Calculated properties

vertical MoSeTe/ZrSe2 heterostructure of monolayers; r²SCAN+rVV10 with HSE06 band edges (remark: unreliable, as it has next to no gap); conduction-band edge of MoSeTe above that of ZrSe2: 1.32 eV
CoIr2Ga3 (space group P4/mmm); r2SCAN; formation energy: -0.36 eV/atom
LaF3 (space group P63/mmc); PBEsol; average volume per atom: 13.5 Å³ per atom [observed: volume 13.70 Å³/atom (diffraction)]
ZnIn2 (space group Fm-3m); r2SCAN; L* value: 94; a*: -2; yellowness (b*): 6; C*ab: 7